Simulation summary

Compound  Symmetry  Case  Method  Result  measured
ThPd2  No. 63  -  r2SCAN meta-GGA  net magnetic moment 0.0 μB/atom  -
monoclinic double perovskite Ba2NdNbO6  No. 12  -  PET-OMat corrected by r2SCAN, by classical dynamics  mean linear thermal expansion from 300 K to 1200 K in dynamics under a potential corrected by DFT 10.3 10⁻⁶/K  -
GeTe  No. 72  -  r2SCAN+rVV10  volume 36 Å³/atom  GeTe (Fm-3m): volume 26.81 Å³/atom (diffraction)
ZrNiSi  No. 62  -  DFT (PBE)  density 6.54 g/cm³; energy above competing phases -42 meV/atom; cohesive energy 6.09 eV/atom; states at Fermi level 0.19 per eV per atom  -
fcc Pd  -  biaxial ε∥ = +2.25%, (001) plane  r2SCAN meta-GGA  volume 15 Å³/atom  unstrained Pd (Fm-3m): volume 14.71 Å³/atom (diffraction)
AuAl3  No. 194  -  DFT (PBE)  calculated band gap 0.0 eV  -
CoH3TeO6  No. 173  compare: mixture  RPBE  band gap in RPBE 1.38 eV  -
⅓ Cl + ⅓ F + ⅓ H on diamond (111) at +2.5% strain  -  -  HSE06 hybrid DFT  ionisation potential 6.81 eV; electron affinity 1.65 eV  -
SnI2Cl4  No. 21  -  DFT (PBE)  formation energy -0.7 eV/atom  -
AuPbBi  No. 216  -  DFT (PBEsol)  logarithmic mean energy of the phonons that couple 5.9 meV; London penetration depth without defects 41 nm; coherence length without defects 2611 nm; product of λ and the phonons' mean square energy 26 meV²  -
Cs4MnPF3  No. 129  transition: Néel  r2SCAN linear response, mean field  mean-field Néel temperature by linear response 1101 K  -
K4SeS2  No. 166  -  r2SCAN+rVV10  density 1.99 g/cm³; cohesive energy 2.91 eV/atom  -